Experimental results

C10H8MnN6O4S2 (P-1, 31 atoms per cell, 293 K, diffraction) by measurement -> cell volume V 365.9 Å³, or 11.80 Å³ per atom
CuH4C6NO2 (Fdd2, Z = 16, 296 K, diffraction) by measurement -> cell volume V 2475 Å³, or 11.05 Å³ per atom
Li (fcc, Fm-3m, 4 atoms per cell, 78 K, induced by deformation) by measurement -> cell volume V 85.42 Å³, or 21.35 Å³ per atom
Dy2Mn3Cu9P7 (P-6, Z = 1, 173 K, diffraction) by measurement -> cell volume V 301.2 Å³, or 14.34 Å³ per atom
LiAl (NaTl type, Fd-3m, Z = 8, 300 K) by measurement -> cell volume V 258.1 Å³, or 16.13 Å³ per atom
Ca2B2O5 (P21/c, 36 atoms per cell, diffraction) by measurement -> cell volume V 431.3 Å³, or 11.98 Å³ per atom
CrAs (Pnma, Z = 4, powder X-ray diffraction) by measurement -> cell volume V 121.7 Å³, or 15.22 Å³ per atom
CH4O4N8 (Pc, Z = 2, 200 K, diffraction) by measurement -> cell volume V 343.7 Å³, or 10.11 Å³ per atom
BaSbF5 (Pbcm, 28 atoms per cell, diffraction) by measurement -> cell volume V 488.3 Å³, or 17.44 Å³ per atom
CaIn2 (CaIn2 type, P63/mmc, Z = 2) by measurement -> cell volume V 161.1 Å³, or 26.86 Å³ per atom
H4PbI3N (Pnma, Z = 4, 293 K, diffraction) by measurement -> cell volume V 844.5 Å³, or 23.46 Å³ per atom
ZnI2 (CdI2 type, P-3m1, Z = 1) by measurement -> cell volume V 102.3 Å³, or 34.10 Å³ per atom
ErAs (NaCl type, Fm-3m, Z = 4) by measurement -> cell volume V 189.4 Å³, or 23.67 Å³ per atom
CaAl2Zn2 (I4/mmm, 10 atoms per cell) by measurement -> cell volume V 198.8 Å³, or 19.88 Å³ per atom
Ca2ZnSi2O7 (hardystonite, P-421m, 24 atoms per cell, single crystal, X-ray diffraction) by measurement -> cell volume V 307.2 Å³, or 12.80 Å³ per atom
C12H14FeN4O6 (P-1, 37 atoms per cell, 298 K, diffraction) by measurement -> cell volume V 368.2 Å³, or 9.95 Å³ per atom
ErGa4Ti2 (YbMo2Al4 type, I4/mmm, 14 atoms per cell, powder diffraction) by measurement -> cell volume V 246 Å³, or 17.57 Å³ per atom
C7H8ClNO6 (P-1, 46 atoms per cell, 223 K, diffraction) by measurement -> cell volume V 456.9 Å³, or 9.93 Å³ per atom
ThB4 (UB4 type, P4/mbm, Z = 4, ceramic, hot-pressed) by measurement -> cell volume V 216.7 Å³, or 10.83 Å³ per atom
BaTi5O11 (P21/c, Z = 4, diffraction) by measurement -> cell volume V 800.1 Å³, or 11.77 Å³ per atom
Mn2Sb (P4/nmm, 6 atoms per cell, diffraction) by measurement -> cell volume V 109 Å³, or 18.17 Å³ per atom
CdSe (zinc blende, F-43m, Z = 4, perpendicular to surface, X-ray diffraction) by measurement -> cell volume V 224.4 Å³, or 28.05 Å³ per atom
H4C3N (P21/c, 32 atoms per cell, 183 K, diffraction) by measurement -> cell volume V 305.4 Å³, or 9.54 Å³ per atom
LaSn3Ru (Pm-3n, 40 atoms per cell, diffraction) by measurement -> cell volume V 933.4 Å³, or 23.34 Å³ per atom